Experimental results

- YPO4 (I41/amd, zircon): bulk modulus (experimental) 132 GPa